Laboratory data

Gd2Ge2O7 (P1, Z = 6, diffraction) | measured | conventional cell volume 859.2 Å³
HoTe (NaCl type, Fm-3m, Z = 4) | measured | conventional cell volume 221.3 Å³
C14H16MgN2O12 (P-1, Z = 1, 200 K, diffraction) | measured | conventional cell volume 438.7 Å³
Fe3Si2O5(OH)4 (greenalite, P31m, 18 atoms per cell, synthetic) | measured | conventional cell volume 186.4 Å³
Cs2KCoF6 (cubic elpasolite, Fm-3m, 40 atoms per cell) | measured | conventional cell volume 728.5 Å³
SnO (B10 or B11 type, P4/nmm, 4 atoms per cell) | measured | conventional cell volume 69.6 Å³
Na (bcc, Im-3m, 2 atoms per cell, 298 K) | measured | conventional cell volume 78.4 Å³
La2Co2Se2O3 (I4/mmm, 18 atoms per cell, diffraction) | measured | conventional cell volume 305.1 Å³
PuSi2 (α, ThSi2 type, I41/amd, Z = 4) | measured | conventional cell volume 213.6 Å³
BiH14C4I5N2 (Pna21, Z = 4, 200 K, diffraction) | measured | conventional cell volume 1691 Å³
LiF (Fm-3m, Z = 4) | measured | conventional cell volume 65.26 Å³
Ca5(PO4)3F (apatite, P63/m, 42 atoms per cell) | measured | conventional cell volume 523.1 Å³
TiPd3 (D0_24, P63/mmc, Z = 4) | measured | conventional cell volume 233 Å³
BaPd5 (CaCu5 type, P6/mmm, 6 atoms per cell, X-ray powder diffraction) | measured | conventional cell volume 115.1 Å³
SrMg4 (P63/mmc, Z = 18, diffraction) | measured | conventional cell volume 2714 Å³
Mg3Ce (BiF3 type, Fm-3m, Z = 4) | measured | conventional cell volume 415.2 Å³